Computed values

Formula	Space group	Case	Method	Remark	Net moment [μB per atom]	measured
Rb3PuNb2O8	P-3m1	-	r²SCAN	-	0.4	-
tetragonal CuCo2Ti3	P4/mmm, tetragonal	(001) plane strained biaxially by +1.5%	GGA-PBEsol	-	0.1	-
cubic GeV4S8	-	-	r²SCAN	-	0.0	-
Sr2La2NiW2O12	R-3m	at 5 GPa	HSE	-	0.1	Sr2La2NiW2O12 (R-3) at ambient pressure: saturation moment per atom 0.1016 μB (powder, 2 K, SQUID saturation magnetization)
rhombohedral CuGdO2	R-3m, rhombohedral	-	r2SCAN+U	-	0.0	-
triclinic PuAg2CsBr6	P-1, triclinic	-	r2SCAN+U	-	0.5	-
tetragonal Ru4FeMnZr2	I4/mmm, tetragonal	-	r2SCAN+rVV10	-	1.0	-
tetragonal La4GeAs2	I-42d, tetragonal	-	r2SCAN+rVV10	-	0.0	-
orthorhombic FeMg2O4	Cmmm, orthorhombic	-	r2SCAN+U	-	0.0	-
TiNbMo2O6	R3	on the lattice of TiVMo2O6	r2SCAN-L	-	0.3	-
orthorhombic In3Y5	Cmmm, orthorhombic	-	r²SCAN	-	0.0	-
NaSmS2	R-3m	-	r²SCAN	4f moments left out	0.0	-
tetragonal Ga2MnTi2	P4/mbm, tetragonal	-	r²SCAN	-	0.3	-
cubic AmNaCs2Br6	Fm-3m, cubic	-	r2SCAN+rVV10	-	0.6	-
full-Heusler GaVCo2	-	-	r2SCAN+D4	-	0.5	saturation moment per atom 0.487 μB (at 4.2 or 5 K)
orthorhombic YBa3N3	Cmc2_1, orthorhombic	-	r²SCAN	-	0.0	-